First-principles data

crystal	space group	case	method	remark	result	experiment
Sr2Mg15In2	R-3m	-	r2SCAN meta-GGA	-	field gradient Vzz (Sr) 0.70 ×10²¹ V/m²; field gradient's asymmetry (Sr) 0.00; quadrupole coupling size (Sr) 5.15 MHz; highest NQR line (Sr) 0.858 MHz; field gradient Vzz (In) -2.63 ×10²¹ V/m²; field gradient's asymmetry (In) 0.00	-
berndtite (SnS$_2$)	P$\bar{3}$m1	-	B3LYP	it relaxed far from the starting structure	computed least direct gap 2.99 eV	smallest direct gap 2.88 eV (optical measurement)
K$_3$MoO$_3$(PO$_4$)	C2/m	-	r2SCAN meta-GGA	-	electron Frohlich coupling 12.8; hole Frohlich coupling 19.9; mean longitudinal polar phonon 39 meV	-
BaLuTe2F	P4/mmm	-	DFT (PBEsol)	-	elastic constant C33 144.0 GPa; elastic constant C44 18.37 GPa; Poisson's ratio (Hill average) 0.261; longitudinal speed of sound in a polycrystal 3.750 km/s; transverse speed of sound in a polycrystal 2.133 km/s; elastic Debye temperature 228.1 K	-
SrLaSbTe	R3m	Zr-for-La substitution	r2SCAN+rVV10 with HSE06 band edges	-	transition level above valence band (+1/0) 0.90 eV; transition level below conduction band (+1/0) 0.01 eV	-
SrCaGeS$_4$	P2$_1$/m	electron transport	HSE06 + spin-orbit coupling	-	Seebeck coefficient at 900 K (doping 1e+18 per cm³) -688 μV/K; Seebeck coefficient at 900 K (doping 1e+19 per cm³) -491 μV/K; Seebeck coefficient at 900 K (doping 1e+20 per cm³) -300 μV/K; Seebeck coefficient at 900 K (doping 1e+21 per cm³) -138 μV/K	-
CaLaGa$_3$S$_7$	P2$_1$	-	r2SCAN meta-GGA	-	powder d 2.31 pm/V; largest d with pump and harmonic polarised alike 3.21 pm/V; Miller ratio 0.030 pm/V	-
B19 TiAu	Pmma	+1% biaxial strain parallel to (001)	DFT-LDA	-	density of states within about 0.2 eV of the Fermi level 1.240 states/eV per atom; mean Fermi velocity 2.603 10⁵ m/s; spin polarisation near the Fermi level 4.24 %; largest spin moment on one atom 0.374 μB	unstrained TiAu (orthorhombic Pmma): ordered moment 0.15 μB (for Ti, neutron diffraction)
PtSiO$_4$	Cmcm	-	r2SCAN meta-GGA	-	volume 11 Å³/atom	-
BaAu$_5$	P6/mmm	-	r2SCAN meta-GGA	-	states at the Fermi level 0.48 per eV per atom	-
C$_6$H$_5$O$_3$PSn	Cc	electron transport	r2SCAN + spin-orbit coupling	-	highest power factor over relaxation time (300 K) 13 ×10¹⁰ W/(m K² s); highest power factor over relaxation time (600 K) 19 ×10¹⁰ W/(m K² s); highest power factor over relaxation time (900 K) 18 ×10¹⁰ W/(m K² s)	-
AgAlSi$_2$O$_6$	C2/c	-	r2SCAN meta-GGA	-	static dielectric constant 6	-
Sb2O3	Pccn	interstitial Cu, in the growth that favours it most	r2SCAN with HSE06 band edges	-	formation energy with Fermi level at valence band top (charge 0) 2.54 eV; formation energy with Fermi level at valence band top (charge -1) 4.82 eV	-
Cr$_4$AgZnS$_8$	F$\bar{4}$3m	-	DFT (PBEsol)	-	bulk modulus 98 GPa	-
SrGe$_2$P$_2$	P4$_2$mc	C-for-P substitution, under the most favorable growth conditions for the defect	r2SCAN with HSE06 band edges	-	formation energy with Fermi level at valence band top (charge +1) 3.75 eV; formation energy with Fermi level at valence band top (charge 0) 3.39 eV; formation energy with Fermi level at valence band top (charge -1) 3.40 eV	-
NaSrI$_2$Br	Pnma	temperature: 300	Boltzmann equation in PET-MAD, on a structure that the potential relaxed and DFT didn't	-	mean width of the phonons, as a share of their frequency, at 300 K by the Boltzmann equation in a learned potential 8.20 %	-
C14 Laves phase TmRe$_2$	-	-	r2SCAN meta-GGA	-	resistivity times mean free path along worst axis 14.3 ×10⁻¹⁶ Ω m²	-
Li$_2$CdW$_2$O$_8$	P$\bar{1}$	-	r2SCAN shifted to the HSE06 gap	-	refractive index at 589 nm (at 36° from c) 2.06; refractive index at 589 nm (at 29° from a) 2.15; refractive index at 589 nm (at 59° from b) 2.20	-
ordered Cs$_{0.5}$Rb$_{0.5}$CuF$_3$	I422	at a pressure of 2 GPa	DFT (PBEsol)	-	volume 14 Å³/atom	-
CaAu$_2$AgAl$_2$	P$\bar{3}$m1	(11$\bar{2}$0) surface, t$_{film}$ = 4.4 Å	r2SCAN meta-GGA	-	mean distance to the nearest neighbour 2.681 Å; distance between the film's outermost nuclei 2.682 Å; shortest distance between two atoms 2.551 Å	-
C$_7$H$_7$KO$_6$S	P$\bar{1}$	-	HSE06 hybrid DFT	-	computed band gap 4.4 eV	-
La$_3$WO$_6$(BO$_3$)	P6$_3$	temperature: 300 K	r2SCAN meta-GGA	-	lattice thermal conductivity 1.3 W/(m K); isotopically pure lattice thermal conductivity 1.3 W/(m K); lattice thermal conductivity in 100 nm grains 1.1 W/(m K); lattice thermal diffusivity 0.56 mm²/s; isochoric heat capacity 2.27 MJ/(m³ K); heat capacity weighted anharmonic linewidth percent of frequency 4.2	-
ordered BeGe$_{0.5}$Si$_{0.5}$As$_2$	I$\bar{4}$	temperature: 600 K	r2SCAN meta-GGA	-	lattice thermal conductivity within one 100 nm grain (a) 11 W/(m K); lattice thermal conductivity within one 100 nm grain (b) 11 W/(m K); lattice thermal conductivity within one 100 nm grain (c) 9.4 W/(m K)	-
Fe$_2$Al$_3$	P$\bar{3}$m1	-	DFT (PBEsol)	not the ground state	volume 14 Å³/atom	-